Calculated properties

HSE06+D3 predicts that UTeO6 in Cmcm, no. 63 has a cell volume per atom of 17.1 Å^3/atom.
r²SCAN+D3 gives Ar3Hg in P63/mmc a cell volume per atom of 52.0 Å^3/atom.
r²SCAN+rVV10 gives Al2GeSe4 in P1, no. 1 a cell volume per atom of 25.8 Å^3/atom.
PBE gives γ-CuTi-type ZrAg a cell volume per atom of 20.3 Å^3/atom. In experiments on it, the volume is 19.85 Å³/atom (diffraction).